DFT results

r2SCANh run on Ge3SiO8 [P3221] finished: V/N = 13.3 Å³ per atom
GFN1-xTB (tight binding) run on Al2BIn3P6 [#156], under an applied pressure of 1.5 GPa finished: V/N = 22.0 Å³ per atom
r²SCAN run on Ga2TaTi4V [#139] finished: V/N = 16.0 Å³ per atom
PET-OMat-S (machine-learned potential) run on AlSb [#194] (remark: doubtful: it relaxed to a cell whose proportions differ from the given one's by over 8%) finished: V/N = 23.8 Å³ per atom [experimental value: AlSb (F-43m): volume = 28.86 Å³/atom (diffraction)]
r2SCAN+rVV10 run on Ag3NbSe4 [#215] finished: V/N = 28.8 Å³ per atom
r2SCAN+rVV10 run on Al2C3O9 [#176] finished: V/N = 12.2 Å³ per atom
r2SCAN+U run on InO8ScW2 [#164] finished: V/N = 18.0 Å³ per atom
r2SCAN+rVV10 run on Bi2Ni3 [#164] finished: V/N = 19.0 Å³ per atom
LDA run on Ga5AlP6 [P3m1] finished: V/N = 19.7 Å³ per atom
MS-PBEl run on Cr3Sb2V3 [#155], under an applied pressure of 5 GPa finished: V/N = 13.7 Å³ per atom
r²SCAN run on FeLa2RhSi4 [#38] finished: V/N = 18.9 Å³ per atom
r2SCAN+rVV10 run on F2OPt [#12] finished: V/N = 12.1 Å³ per atom
r2SCAN+U+rVV10 run on Cl12Cs4MnSb [#123] finished: V/N = 29.7 Å³ per atom
r²SCAN run on Al16Co7Sc6 [#225] finished: V/N = 14.8 Å³ per atom
r2SCAN+U run on Fe4MgNiO8 [#160] finished: V/N = 10.6 Å³ per atom
r²SCAN run on Ca2Pd6Sb [C2/m] finished: V/N = 19.1 Å³ per atom
r2SCAN+U run on Mg2V4O9 [C2/c] finished: V/N = 10.1 Å³ per atom
GGA-PBEsol run on Zn4OTe3 [P-43m] finished: V/N = 23.0 Å³ per atom
HSE06+D3 run on CuInSTe [#24] finished: V/N = 24.6 Å³ per atom
GGA-PBEsol run on AgInTi [#194] finished: V/N = 18.1 Å³ per atom
r²SCAN run on Ni3Y4Zn [#25] finished: V/N = 20.8 Å³ per atom
MACE-MPA-0+D3(BJ) (machine-learned potential) run on Cs2LiIrO6 [Fm-3m] finished: V/N = 15.8 Å³ per atom
r²SCAN run on C3Ti2V2 [#12] finished: V/N = 10.8 Å³ per atom
r2SCAN+U+rVV10 run on trirutile Cr2O6W finished: V/N = 10.3 Å³ per atom [experimental value: volume = 10.28 Å³/atom (diffraction)]
r²SCAN run on AlAuTi [#194] finished: V/N = 16.4 Å³ per atom
r²SCAN run on Li2NpS6Zr2 [#12] finished: V/N = 20.8 Å³ per atom
r2SCAN+rVV10 run on C7H4N3OTl [#14] finished: V/N = 12.0 Å³ per atom
r2SCAN+U+rVV10 run on Cu2HgI5 [#1] finished: V/N = 34.1 Å³ per atom
rev-vdW-DF2 run on Ge2SSe2Te [#8] finished: V/N = 30.6 Å³ per atom
r²SCAN run on Al2NbPt8 [#12] finished: V/N = 15.2 Å³ per atom
EAM (force field) run on α-Ti finished: V/N = 17.9 Å³ per atom [experimental value: volume = 17.64 Å³/atom (diffraction)]
r2SCAN+rVV10 run on AgCl4ITl2 [#10] finished: V/N = 27.9 Å³ per atom